With r2SCAN meta-GGA, we obtain for SrZnSbH in P4/nmm a principal EFG component V_zz at the H site of -0.08 ×10²¹ V/m², a hydrogen electric field gradient (EFG) asymmetry parameter of 0.00, an absolute value of eQV_zz/h at the hydrogen nucleus of 0.0052 MHz and a maximum hydrogen nuclear quadrupole resonance (NQR) frequency of 0.0039 MHz.
In the lab, LaCuO2 (R-3m) shows a = 3.83, c = 17.1 Å (diffraction). Calculations on 3R-LaCuO2 with optB88-vdW yield a cell parameter a of 3.849 Å and a c-axis lattice parameter of 17.048 Å.
With HSE06 hybrid DFT, we obtain for magnesium cobalt oxide (Mg3Co2O7) in #36 a largest unsigned sphere-projected magnetic moment among cobalt sites of 1.02 Bohr magnetons.
Calculations on OsC4O4Cl2 in C2/c with r2SCAN+rVV10 yield a density-of-states mass of conduction electrons of 3.5 m_0, an effective density of states in the conduction band at room temperature of 1.7e+20 cm^-3, an energy separation between the two lowest conduction bands of 0.00 eV, a hole effective mass of 19 m_0, a DOS effective mass m*_DOS (holes) of 22 m_0 and a N_v at room temperature of 2.6e+21 cm^-3.
Calculations on the (001) surface of TaNb3Ru4 in P4/mmm (ending in Ru over Nb) with r2SCAN meta-GGA yield a work function φ of 4.20 eV.
Calculations on As vacancy in SiAsTe3 in R-3 (in the growth that favours it most) with r2SCAN+rVV10 with HSE06 band edges (remark: From another starting structure this defect rearranged the whole cell, so a lower form exists, its energies are upper limits, and its levels may be wrong) yield an E_f(q = 0, E_F = E_VBM) of 1.38 eV, an E_f(q = -1, E_F = E_VBM) of 1.38 eV, an E_f(q = -2, E_F = E_VBM) of 1.40 eV and an E_f(q = -3, E_F = E_VBM) of 1.45 eV.
With r2SCAN with spin–orbit coupling, we obtain for hole carriers in sodium aluminum arsenide (Na3AlAs2) in #72 a Seebeck coefficient (1e+18 cm⁻³ doping, 600 K) of 743 μV/K, a Seebeck coefficient (1e+19 cm⁻³ doping, 600 K) of 545 μV/K, a Seebeck coefficient (1e+20 cm⁻³ doping, 600 K) of 347 μV/K and a Seebeck coefficient (1e+21 cm⁻³ doping, 600 K) of 152 μV/K.
With rVV10, we obtain for 2Ha-TaSe2 (under uniaxial strain of -1.6% in the [1-100] direction) a wavenumber of the lowest-lying optical phonon at the Brillouin zone centre (negative if imaginary) of 15.24 cm^-1.
With r2SCAN meta-GGA, we obtain for Re3OsN in P-6m2 a bulk modulus K of 417 GPa.
With r2SCAN meta-GGA, we obtain for calcium palladium germanide (CaPd4Ge2) in #136 a Bader volume averaged over Ca sites of 13.4 Å^3, a Bader volume averaged over Pd sites of 18.5 Å^3 and a Bader volume averaged over Ge sites of 16.4 Å^3.
With DFT-LDA, we obtain for zeta′-Au5Sn a DOS near E_F (about ±0.4 eV) of 0.287 states/eV per atom.
Calculations on KCa(CO3)F in #187 with r2SCAN meta-GGA (remark: signs depend on the cell's orientation) yield a piezoelectric strain constant d22 of -3.7 pC/N.
Calculations on titanium platinum germanide (Ti2Pt8Ge) in #71 with r2SCAN meta-GGA yield a volume-normalized absorption cross section of a small nanosphere in water (400–700 nm) of 8.3 μm²/μm³ and a volume-normalized absorption cross section of a small nanosphere in water (700–1350 nm) of 2.8 μm²/μm³.
Calculations on sodium silver rhodium fluoride (NaAg2RhF6) in #148 with r2SCAN meta-GGA yield an atomic volume of 13.4 A^3/atom.
Calculations on the interface of Cd0.4375Zn0.5625Te with Zn0.5625Cd0.3125Mg0.125Te on Zn0.625Cd0.375Te(001) with HSE06 with spin–orbit coupling yield an E_c(Zn0.5625Cd0.3125Mg0.125Te) - E_c(Cd0.4375Zn0.5625Te) of 0.0921 eV, an E_v(Cd0.4375Zn0.5625Te) - E_v(Zn0.5625Cd0.3125Mg0.125Te) of 0.0930 eV, a calculated E_g(Cd0.4375Zn0.5625Te) of 1.59 eV and a calculated E_g(Zn0.5625Cd0.3125Mg0.125Te) of 1.77 eV.
With r2SCAN with HSE06 band edges, we obtain for HfC deposited on CdSe(0001) (remark: this method failed a lab check: a barrier's change between two contacts on one III–V crystal; this method failed a lab check: a barrier's change between two nitrides or other such compounds on Si or Ge) a Φ_Bn of -0.25 eV and a Φ_Bp of 1.66 eV.